Formula & Symmetry & Case & Theory & Result & expt. \\
\hline
SrAgAs & I41md & - & r2SCAN+rVV10 & electronic DOS at the Fermi energy 0.028 per eV per atom & - \\
BaRh2Si9 & C2/c & (010) surface, ending in half a plane of Si over Ba, from the bulk band edges & HSE06 hybrid DFT & CBM depth below vacuum 4.55 eV & - \\
TaNb$_6$Ru & I4/mmm & - & r2SCAN meta-GGA & volume per atom 17.3 Å^3/atom & - \\
BaAgAs & P6$_3$/mmc & holes in the valence band & HSE06+SOC & 600 K Seebeck coefficient when doped to 1e+18 carriers per cubic centimeter 408 μV/K; 600 K Seebeck coefficient when doped to 1e+19 carriers per cubic centimeter 232 μV/K; 600 K Seebeck coefficient when doped to 1e+20 carriers per cubic centimeter 110 μV/K & - \\
(SF3)(BF4) & P23 & no spin & r2SCAN+rVV10 & volume per atom 14.6 Å^3/atom & (SF3)(BF4) (Pnma): volume = 13.77 Å³/atom (diffraction) \\
Ti2VAl & P4/mmm & - & r2SCAN meta-GGA & volume per atom 15.9 Å^3/atom & - \\
ordered Cd$_{0.5}$Zn$_{0.5}$Se & Pmn2$_1$ & - & r2SCAN+rVV10 & stiffness coefficient c$_{44}$ 17.6 GPa; stiffness coefficient c$_{55}$ 16.7 GPa; stiffness coefficient c$_{66}$ 19.1 GPa & - \\
BaSe(100) grown on Ga$_2$AsP(100) [zincblende (110)], fit 3 & - & - & r2SCAN+rVV10 & work of separation per unit area 0.461 J/m²; shortest interfacial contact distance 2.57 Å; interface dipole barrier -1.52 eV & - \\